First-principles data

* ThSi (Pnma): LAK volume 25 Å3/atom [lab value: volume 24.08 Å³/atom (diffraction)]
* Rb4B9S9 (P-1, no. 2): r2SCAN volume 23 Å3/atom [lab value: volume 22.12 Å³/atom (diffraction)]
* ZrAg2Zn9 (R-3m, no. 166): r2SCAN volume 15 Å3/atom
* K2Zn(CN)4 (potassium tetracyanozincate) (Fd-3m, no. 227): HSEsol volume 22 Å3/atom [lab value: volume 22.41 Å³/atom (diffraction)]
* antiperovskite Co3ZnN: r2SCAN volume 10 Å3/atom
* La2TiVS6 (P2_1/c, no. 14): r2SCAN volume 21 Å3/atom
* TlHg2TcCl8 (P-1): r2SCAN+rVV10 volume 26 Å3/atom
* Cs2CuAuCl6 (I4/mmm): PBEsol volume 27 Å3/atom
* Sr2Zn3CdGe2Si2 (C2, no. 5): SOGGA volume 20 Å3/atom
* Hg(NO3)2 (P4_2/nmc, no. 137): r2SCAN+D4 volume 15 Å3/atom
* Sc2ZnSb4 (P-4m2, no. 115), (001) in-plane biaxial strain of +0.8%: r2SCAN volume 24 Å3/atom
* ThZr3O8 (P-42m, no. 111): r2SCAN volume 12 Å3/atom
* V7S8 (C2/m, no. 12): r2SCAN volume 16 Å3/atom
* Rh4Ni5 (I4/mmm): PBEsol volume 12 Å3/atom
* Ba6AgZn5 (Cmmm, no. 65): r2SCAN volume 34 Å3/atom
* MoCl5 (P-1): r2SCAN+U+rVV10 volume 25 Å3/atom [lab value: MoCl5 (C2/m): volume 25.90 Å³/atom (diffraction)]